Compound & Symmetry & Case & Functional & Remark & Result & measured \\
\hline
rhombohedral Pb$_2$Si$_3$ & R$\bar{3}$m, #166 & - & LDA & - & elastic stiffness coefficient c$_{33}$ 125.9 GPa; elastic stiffness coefficient c$_{44}$ 33.47 GPa; ν$_{VRH}$ 0.243; longitudinal sound speed in the polycrystalline material 4.149 km s⁻¹; speed of sound (shear waves, polycrystal) 2.416 km s⁻¹; θ$_D$ from elastic constants 269.9 K & - \\
NbTi2Ru3 & P4/mmm & - & GGA-PBEsol & - & elastic stiffness coefficient c$_{33}$ 375.9 GPa; elastic stiffness coefficient c$_{44}$ 90.39 GPa; ν$_{VRH}$ 0.322; longitudinal sound speed in the polycrystalline material 6.313 km s⁻¹; speed of sound (shear waves, polycrystal) 3.235 km s⁻¹; θ$_D$ from elastic constants 441.8 K & - \\
zinc-blende ZnS & F-43m & - & B3LYP & - & elastic stiffness coefficient c$_{33}$ 97.6 GPa; elastic stiffness coefficient c$_{44}$ 47.8 GPa; elastic stiffness coefficient c$_{66}$ 47.8 GPa & C44 46.2 GPa (cubic ZnS structure) \\
cubic strontium dinitrate & Pa$\bar{3}$, #205 & - & r2SCAN+D4 & - & elastic stiffness coefficient c$_{33}$ 50.9 GPa; elastic stiffness coefficient c$_{44}$ 20.7 GPa; elastic stiffness coefficient c$_{66}$ 20.7 GPa & C44 14.6 GPa (single crystal, 293 K, ultrasonic) \\
elemental ruthenium & - & - & revPBE & - & elastic stiffness coefficient c$_{33}$ 620 GPa; elastic stiffness coefficient c$_{44}$ 180 GPa; elastic stiffness coefficient c$_{66}$ 187 GPa & C33 640.5 GPa, C44 181 GPa (hexagonal, single crystal, 298 K), C66 191.3 GPa (hcp, single crystal, 173 K) \\
ordered chalcopyrite zinc tin diphosphide & - & - & LDA & - & elastic stiffness coefficient c$_{33}$ 118 GPa; elastic stiffness coefficient c$_{44}$ 56.6 GPa; elastic stiffness coefficient c$_{66}$ 56.7 GPa & - \\
In4AlPSb4 & R3m & - & r²SCAN & - & elastic stiffness coefficient c$_{33}$ 96.81 GPa; elastic stiffness coefficient c$_{44}$ 21.85 GPa; ν$_{VRH}$ 0.289; empirical-model Hv 3.591 GPa; longitudinal sound speed in the polycrystalline material 3.927 km s⁻¹; speed of sound (shear waves, polycrystal) 2.139 km s⁻¹ & - \\
chalcopyrite zinc germanium diarsenide & - & - & HSEsol & - & elastic stiffness coefficient c$_{33}$ 116 GPa; elastic stiffness coefficient c$_{44}$ 58.8 GPa; elastic stiffness coefficient c$_{66}$ 57.3 GPa & - \\
tetragonal RhNi$_2$Al$_3$ & P4/mmm, #123 & - & GGA-PBEsol & - & elastic stiffness coefficient c$_{33}$ 242.6 GPa; elastic stiffness coefficient c$_{44}$ 127.7 GPa; orientationally averaged unscreened plasma frequency 5.761 eV; intraband plasma frequency ω$_p$ (E ∥ ab) 5.774 eV; Drude plasma frequency for light polarized along c 5.737 eV; direction-averaged ρλ 10.01 10⁻¹⁶ Ω m² & - \\
trigonal NiPtO$_4$ & P$\bar{3}$m1, #164 & 1 + 1 superlattice & rVV10 & - & elastic stiffness coefficient c$_{33}$ 54.17 GPa; elastic stiffness coefficient c$_{44}$ 17.43 GPa; ν$_{VRH}$ 0.262 & - \\
tetragonal Ba$_4$Sn & I4/m, #87 & - & HSE & - & elastic stiffness coefficient c$_{33}$ 34.17 GPa; elastic stiffness coefficient c$_{44}$ 9.68 GPa; ν$_{VRH}$ 0.257; longitudinal sound speed in the polycrystalline material 2.249 km s⁻¹; speed of sound (shear waves, polycrystal) 1.287 km s⁻¹; θ$_D$ from elastic constants 111.9 K & - \\
hexagonal Sc$_3$Pd$_2$Al$_4$ & P$\bar{6}$, #174 & - & GGA-PBEsol & - & elastic stiffness coefficient c$_{33}$ 115.9 GPa; elastic stiffness coefficient c$_{44}$ 86.64 GPa; ν$_{VRH}$ 0.280; longitudinal sound speed in the polycrystalline material 6.090 km s⁻¹; speed of sound (shear waves, polycrystal) 3.365 km s⁻¹; θ$_D$ from elastic constants 429.8 K & - \\
rock-salt samarium(II) telluride & Fm$\bar{3}$m, #225 & 4f electrons in the valence & PBE+U & - & elastic stiffness coefficient c$_{33}$ 81.5 GPa; elastic stiffness coefficient c$_{44}$ 15.2 GPa; elastic stiffness coefficient c$_{66}$ 15.2 GPa & - \\
B1 calcium monoselenide & - & - & B3LYP & - & elastic stiffness coefficient c$_{33}$ 100 GPa; elastic stiffness coefficient c$_{44}$ 29.6 GPa; elastic stiffness coefficient c$_{66}$ 29.6 GPa & - \\
tetragonal Ca$_2$SnPbAsP & P4mm, #99 & 1 + 1 superlattice & GGA-PBEsol & - & elastic stiffness coefficient c$_{33}$ 85.25 GPa; elastic stiffness coefficient c$_{44}$ 19.76 GPa; ν$_{VRH}$ 0.267; longitudinal sound speed in the polycrystalline material 3.845 km s⁻¹; speed of sound (shear waves, polycrystal) 2.169 km s⁻¹; θ$_D$ from elastic constants 241.1 K & - \\
hexagonal Mn$_3$Sn & P6$_3$/mmc, #194 & - & PBE+D3 & - & elastic stiffness coefficient c$_{33}$ 257 GPa; elastic stiffness coefficient c$_{44}$ 38.4 GPa; elastic stiffness coefficient c$_{66}$ 73.3 GPa & C33 165.3 GPa (hexagonal kagome, antiferromagnetic, single crystal, 300 K, resonant ultrasound spectroscopy), C44 52 GPa (hexagonal kagome, antiferromagnetic, single crystal, 300 K, resonant ultrasound spectroscopy), C66 50.8 GPa (hexagonal kagome, antiferromagnetic, single crystal, 300 K, resonant ultrasound spectroscopy) \\
rhombohedral GaAlO$_3$ & R3m, #160 & - & GGA-PBEsol & - & elastic stiffness coefficient c$_{33}$ 376.8 GPa; elastic stiffness coefficient c$_{44}$ 113.8 GPa; ν$_{VRH}$ 0.295; longitudinal sound speed in the polycrystalline material 8.374 km s⁻¹; speed of sound (shear waves, polycrystal) 4.514 km s⁻¹; θ$_D$ from elastic constants 706.2 K & - \\
spinel cadmium selenochromite & - & - & GGA-PBEsol & - & elastic stiffness coefficient c$_{33}$ 98.7 GPa; elastic stiffness coefficient c$_{44}$ 33.5 GPa; elastic stiffness coefficient c$_{66}$ 33.5 GPa & - \\
tetragonal lithium rhenate(VII) & I4$_1$cd, #110 & - & HSE & - & elastic stiffness coefficient c$_{33}$ 41.69 GPa; elastic stiffness coefficient c$_{44}$ 16.07 GPa; ν$_{VRH}$ 0.299; longitudinal sound speed in the polycrystalline material 3.005 km s⁻¹; speed of sound (shear waves, polycrystal) 1.608 km s⁻¹; θ$_D$ from elastic constants 216.0 K & - \\
tetragonal Mg$_4$InSn & P4/mmm, #123 & - & GGA-PBEsol & - & elastic stiffness coefficient c$_{33}$ 62.86 GPa; elastic stiffness coefficient c$_{44}$ 28.80 GPa; ν$_{VRH}$ 0.275; longitudinal sound speed in the polycrystalline material 4.433 km s⁻¹; speed of sound (shear waves, polycrystal) 2.471 km s⁻¹; θ$_D$ from elastic constants 277.9 K & - \\
alpha-Fe2O3 & R-3c & - & vdW-DF3-opt2 & - & elastic stiffness coefficient c$_{33}$ 269 GPa; elastic stiffness coefficient c$_{44}$ 70.0 GPa; elastic stiffness coefficient c$_{66}$ 77.9 GPa & C33 299.2 GPa (single crystal, 298 K, ultrasonic), C44 85.3 GPa, C66 93.5 GPa (hematite, single crystal) \\
rhombohedral NbSeS & R3m, #160 & 1 + 1 superlattice & GFN1-xTB (tight binding) & doubtful: it relaxed to a cell whose proportions differ from the given one's by over 8% & elastic stiffness coefficient c$_{33}$ 215.9 GPa; elastic stiffness coefficient c$_{44}$ 17.65 GPa; ν$_{VRH}$ 0.334 & - \\
rhombohedral Ir$_3$Zn$_4$ & R$\bar{3}$m, #166 & - & GGA-PBEsol & - & elastic stiffness coefficient c$_{33}$ 265.1 GPa; elastic stiffness coefficient c$_{44}$ 31.70 GPa; ν$_{VRH}$ 0.379; longitudinal sound speed in the polycrystalline material 4.271 km s⁻¹; speed of sound (shear waves, polycrystal) 1.885 km s⁻¹; θ$_D$ from elastic constants 259.0 K & - \\
orthorhombic beryllium silicon nitride & Pna2$_1$, #33 & - & HSE & - & elastic stiffness coefficient c$_{33}$ 544 GPa; elastic stiffness coefficient c$_{44}$ 168 GPa; elastic stiffness coefficient c$_{66}$ 194 GPa & - \\